Computed values

Task: estimate the DFT-r2SCAN result for Ni2Ge in Pnma (no spin).
Answer: modulus of rigidity 48 GPa and Young's modulus 133 GPa

Q: What does DFT-r2SCAN give for NbAu5Ga2 in Pmc21 (no spin)?
A: The modulus of rigidity is 29 GPa and the Young's modulus is 80 GPa.

Q: What does DFT-r2SCAN give for trigonal Mo₂RuH₂ in P3m1?
A: The modulus of rigidity is 150 GPa and the Young's modulus is 383 GPa.

Q: What does DFT-r2SCAN give for orthorhombic VReB₂ in Amm2?
A: The modulus of rigidity is 219.8 GPa and the Young's modulus is 543 GPa.

Q: What does DFT-r2SCAN give for AuCu3-type LaSn₃?
A: The modulus of rigidity is 24 GPa and the Young's modulus is 64 GPa.
As measured, LaSn3 (Pm-3m) has a Young's modulus of 64 GPa (nanoindentation).

Q: What does DFT-r2SCAN give for orthorhombic TaON in Pca2₁?
A: The modulus of rigidity is 130 GPa and the Young's modulus is 338 GPa.

Task: estimate the r2SCAN+rVV10 result for rhombohedral KGdO₂ in R3̄m.
Answer: modulus of rigidity 52 GPa and Young's modulus 131 GPa

Q: What does DFT-r2SCAN give for rhombohedral BiB₃O₆ in R3?
A: The modulus of rigidity is 63 GPa and the Young's modulus is 167 GPa.

Task: estimate the DFT-r2SCAN result for tetragonal TiIr.
Answer: modulus of rigidity 90 GPa and Young's modulus 242 GPa

Q: What does DFT-r2SCAN give for double perovskite NaLa₂TaO₆?
A: The modulus of rigidity is 55.9 GPa and the Young's modulus is 143 GPa.

Q: What does DFT-r2SCAN give for TiCr2H6 in Immm (no spin)?
A: The modulus of rigidity is 91 GPa and the Young's modulus is 234 GPa.